First-principles data

Within Boltzmann equation in r2SCAN, fluorite calcium difluoride is found to have a coherence fraction κ$_{C}$/(κ$_{P}$ + κ$_{C}$) at room temperature from r2SCAN BTE calculations of 4.70 %, a κ$_{ph}$ anisotropy ratio (max/min, 300 K, r2SCAN-BTE) of 1.00, a minimum over directions of the lattice thermal conductivity κ$_{l}$ at room temperature from r2SCAN Boltzmann transport of 10.93 W m⁻¹ K⁻¹, a mean relative phonon linewidth at room temperature (BTE, r2SCAN) of 2.62 % and a κ$_{l}$,avg at room temperature (r²SCAN) of 10.9 W m⁻¹ K⁻¹. When it is measured, the thermal conductivity is 10 W/(m K) (300 K).

La1 Lu3 S6 (space group P2$_{1}$/m) was studied in Boltzmann equation in r2SCAN, where its coherence fraction κ$_{C}$/(κ$_{P}$ + κ$_{C}$) at room temperature from r2SCAN BTE calculations equals 5.71 %, its κ$_{ph}$ anisotropy ratio (max/min, 300 K, r2SCAN-BTE) equals 1.77, its minimum over directions of the r2SCAN lattice thermal conductivity (LTC) at room temperature equals 2.45 W m⁻¹ K⁻¹, its mean relative phonon linewidth at room temperature (BTE, r2SCAN) equals 1.68 % and its BTE-calculated mean phonon thermal conductivity κ$_{ph}$ at room temperature using the r²SCAN functional equals 3.40 W m⁻¹ K⁻¹.

aluminium sulphide (space group Pnma) was studied in Boltzmann equation in r2SCAN, where its coherence fraction κ$_{C}$/(κ$_{P}$ + κ$_{C}$) at room temperature from r2SCAN BTE calculations equals 3.38 %, its κ$_{ph}$ anisotropy ratio (max/min, 300 K, r2SCAN-BTE) equals 2.84, its minimum over directions of the lattice thermal conductivity κ$_{l}$ at room temperature from r2SCAN Boltzmann transport equals 5.33 W m⁻¹ K⁻¹, its mean relative phonon linewidth at room temperature (BTE, r2SCAN) equals 1.44 % and its κ$_{l}$,avg at room temperature (r²SCAN) equals 8.7 W m⁻¹ K⁻¹.

Within Boltzmann equation in r2SCAN, TbVO4 (space group I41/amd) is found to have a coherence fraction κ$_{C}$/(κ$_{P}$ + κ$_{C}$) at room temperature from r2SCAN BTE calculations of 4.00 %, a κ$_{ph}$ anisotropy ratio (max/min, 300 K, r2SCAN-BTE) of 1.27, a minimum over directions of the lattice thermal conductivity κ$_{l}$ at room temperature from r2SCAN Boltzmann transport of 7.88 W m⁻¹ K⁻¹, a mean relative phonon linewidth at room temperature (BTE, r2SCAN) of 2.00 % and a κ$_{l}$,avg at room temperature (r²SCAN) of 8.59 W m⁻¹ K⁻¹.

GaN (space group P42/mnm) was studied in Boltzmann equation in r2SCAN, where its coherence fraction κ$_{C}$/(κ$_{P}$ + κ$_{C}$) at room temperature from r2SCAN BTE calculations equals 0.10 %, its κ$_{ph}$ anisotropy ratio (max/min, 300 K, r2SCAN-BTE) equals 1.44, its minimum over directions of the lattice thermal conductivity κ$_{l}$ at room temperature from r2SCAN Boltzmann transport equals 138.32 W m⁻¹ K⁻¹, its mean relative phonon linewidth at room temperature (BTE, r2SCAN) equals 0.54 % and its κ$_{l}$,avg at room temperature (r²SCAN) equals 158.5 W m⁻¹ K⁻¹. In experiments on GaN (wurtzite, P63mc), the thermal conductivity is 2 W/(cm K).

MgCo2O4 (space group P4122) was studied in Boltzmann equation in r2SCAN, where its coherence fraction κ$_{C}$/(κ$_{P}$ + κ$_{C}$) at room temperature from r2SCAN BTE calculations equals 1.70 % and its mean relative phonon linewidth at room temperature (BTE, r2SCAN) equals 0.58 %.

Within Boltzmann equation in r2SCAN, Ca1 Cd4 O5 (space group I4/m) is found to have a coherence fraction κ$_{C}$/(κ$_{P}$ + κ$_{C}$) at room temperature from r2SCAN BTE calculations of 6.01 %, a κ$_{ph}$ anisotropy ratio (max/min, 300 K, r2SCAN-BTE) of 1.05, a minimum over directions of the lattice thermal conductivity κ$_{l}$ at room temperature from r2SCAN Boltzmann transport of 7.23 W m⁻¹ K⁻¹, a mean relative phonon linewidth at room temperature (r2SCAN) of 4.6 % and a BTE-calculated mean phonon thermal conductivity κ$_{ph}$ at room temperature using the r²SCAN functional of 7.49 W m⁻¹ K⁻¹.

Within Boltzmann equation in r2SCAN, HgZnSe2 (space group I-42d) is found to have a coherence fraction κ$_{C}$/(κ$_{P}$ + κ$_{C}$) at room temperature from r2SCAN BTE calculations of 11.00 %, a κ$_{ph}$ anisotropy ratio (max/min, 300 K, r2SCAN-BTE) of 1.17, a minimum over directions of the lattice thermal conductivity κ$_{l}$ at room temperature from r2SCAN Boltzmann transport of 0.99 W m⁻¹ K⁻¹, a mean relative phonon linewidth at room temperature (BTE, r2SCAN) of 4.70 % and a BTE-calculated mean phonon thermal conductivity κ$_{ph}$ at room temperature using the r²SCAN functional of 1.04 W m⁻¹ K⁻¹.

Within Boltzmann equation in r2SCAN, wurtsalt ZnZrN2 (space group P3m1) is found to have a coherence fraction κ$_{C}$/(κ$_{P}$ + κ$_{C}$) at room temperature from r2SCAN BTE calculations of 2.97 %, a κ$_{ph}$ anisotropy ratio (max/min, 300 K, r2SCAN-BTE) of 1.11, a minimum over directions of the lattice thermal conductivity κ$_{l}$ at room temperature from r2SCAN Boltzmann transport of 7.46 W m⁻¹ K⁻¹, a mean relative phonon linewidth at room temperature (BTE, r2SCAN) of 3.40 % and a BTE-calculated mean phonon thermal conductivity κ$_{ph}$ at room temperature using the r²SCAN functional of 8.02 W m⁻¹ K⁻¹.

Within Boltzmann equation in r2SCAN+rVV10, As3 P1 Sn2 Zn2 (space group C2) is found to have a coherence fraction κ$_{C}$/(κ$_{P}$ + κ$_{C}$) at room temperature from r2SCAN BTE calculations of 0.54 %, a κ$_{ph}$ anisotropy ratio (max/min, 300 K, r2SCAN-BTE) of 1.11, a minimum over directions of the lattice thermal conductivity κ$_{l}$ at room temperature from r2SCAN Boltzmann transport of 17.53 W m⁻¹ K⁻¹, a mean relative phonon linewidth at room temperature (BTE, r2SCAN) of 1.05 % and an average lattice thermal conductivity at room temperature (r2SCAN+rVV10) of 18.55 W m⁻¹ K⁻¹. Measurements on ZnSnP0.5As1.5 (alloy, I-42d) find a thermal conductivity of 2.8 W/(m K) (300 K, flash thermal diffusivity).